Computed values

Formula & Space group & System & observed & Method & Remark & Result \\
\hline
Ir6RhOs & Fm-3m & - & - & DFT (LDA) & - & TD-DFT reflectivity R at λ = 58.4 nm 31.1 %; TD-DFT reflectivity R at λ = 30.4 nm 2.38 %; attenuation length at a wavelength of 58.4 nm from time-dependent DFT 3.5 nm; attenuation length at a wavelength of 30.4 nm from time-dependent DFT 13.8 nm \\
Si2Te3I2 & P-1 & - & - & r2SCAN+D4 & - & density ρ 4.30 g cm⁻³; energy above the convex hull of competing phases 34 meV/atom \\
RuAl & P213 & - & RuAl (Pm-3m): bulk modulus 208 GPa & PET-OMAD-S (machine-learned potential) & - & K0 193 GPa \\
fluorite CdF2 & - & -1% [001] uniaxial strain & unstrained CdF2 (Fm-3m): smallest direct gap 8.4 eV & HSE06@PBE & - & calculated lowest direct bandgap 5.643 eV \\
Au2HgSiTe4 & I-4 & - & - & r2SCAN+rVV10 & - & shear modulus μ 8 GPa; elastic modulus 21.6 GPa \\
Rh2CeSi & Cmcm & - & - & DFT-PBE & - & density ρ 8.46 g cm⁻³; energy above the convex hull of competing phases -17 meV/atom; crystal binding energy relative to isolated atoms 6.08 eV/atom; electronic DOS g(EF) 1.31 per eV per atom \\
Zr3RuN4 & I4/mmm & - & - & DFT-PBEsol & - & E_f -1.32 eV/atom \\
SiAs2S5 & C2 & - & - & hybrid DFT (HSE06) & - & calculated smallest direct band-gap energy Eg,dir 3.48 eV \\
WC-type TaC & - & - & TaC (Fm-3m): Poisson's ratio 0.24 (298 K), Debye temperature 573 K (from elastic constants, per gram-atom basis, average or preferred value) & PET-OMAD-S (machine-learned potential) & - & elastic tensor component C44 96.46 GPa; ν (Hill average) 0.295; polycrystalline longitudinal sound velocity 5.591 km/s; transverse sound velocity vt of the polycrystalline aggregate 3.015 km/s; Debye temperature from elastic constants 446.3 K \\
MnAl2 & Fm-3m & - & - & vdW-DF-cx & - & average volume per atom 16.8 Å3/atom \\
MgSb2O6 & P-31m & - & MgSb2O6 (P42/mnm): volume 10.97 Å³/atom (diffraction) & r2SCAN+U & - & average volume per atom 11.7 Å3/atom \\
w-BN & P63mc & at 4 GPa & BN (hexagonal, AA' stacking, P63/mmc) at ambient pressure: highest zone-centre phonon 1366 cm⁻¹ (Raman spectroscopy) & DFT-PBEsol & without LO-TO splitting & maximum zone-center phonon frequency (no LO-TO splitting) 1124 1/cm \\
Al2CuRu & P4/mmm & - & - & DFT-PBEsol & - & orientationally averaged ρλ figure of merit 12.00 10⁻¹⁶ Ω m²; resistivity–mean free path product in the basal plane 11.90 10⁻¹⁶ Ω m²; ρ0 × λ (∥ c) 12.20 10⁻¹⁶ Ω m²; ν (Hill average) 0.274; polycrystalline longitudinal sound velocity 6.495 km/s; transverse sound velocity vt of the polycrystalline aggregate 3.624 km/s \\
AuThSb & P4/nmm & - & - & DFT (r2SCAN) & - & E_f -0.81 eV/atom \\
AlLi2O2F & P-3m1 & - & - & DFT (r2SCAN) & - & average volume per atom 8.0 Å3/atom \\
Li5Ba & P6/mmm & - & - & DFT-PBEsol & doubtful & electron-phonon coupling parameter 0.440 \\
Zn2MgSe2Te & P3m1 & - & - & DFT-PBEsol & - & elastic tensor component C13 33.10 GPa; elastic tensor component C33 91.83 GPa; elastic tensor component C44 15.32 GPa; ν (Hill average) 0.332; polycrystalline longitudinal sound velocity 4.078 km/s; transverse sound velocity vt of the polycrystalline aggregate 2.045 km/s \\
AsPS3 & P21/c & sheet, 2 layers & - & PBE+D3(BJ) & - & energy of cleavage 0.36 J m⁻² \\
Al2GaP2Sb & P3m1 & - & - & DFT (LDA) & - & elastic tensor component C33 152.3 GPa; elastic tensor component C44 37.42 GPa; ν (Hill average) 0.258; Vickers hardness predicted by an empirical model 6.590 GPa; polycrystalline longitudinal sound velocity 5.939 km/s; transverse sound velocity vt of the polycrystalline aggregate 3.393 km/s \\
ScAl2Si2 & P-3m1 & - & - & DFT-PBEsol & - & ρel-ph (T = 300 K, lowest-resistivity direction) 10.71 μΩ-cm; ρ_max/ρ_min over crystal directions 11.98; Ziman resistivity ρe-ph at T = 77 K 1.83 μΩ-cm; temperature coefficient of resistivity (TCR) due to electron-phonon scattering at room temperature 0.39 % per K; Drude relaxation time at room temperature 15.8 fs; DFT-PBEsol intraband plasma frequency 4.49 eV \\
TaW2Te6 & Cm & - & - & vdW-DF-cx & - & E_f -0.14 eV/atom \\
NiAs-type MnSe & - & - & - & r2SCAN+rVV10, averaged at 300 K & - & direction-averaged hole mass 0.37 m_e \\
beta-ZrNCl & - & atomically thin sheet, 2-layer & - & DFT (LDA) & - & energy of cleavage 0.15 J m⁻² \\
ScTiNbO6 & P42nm & - & - & DFT (r2SCAN) & - & average volume per atom 11.3 Å3/atom \\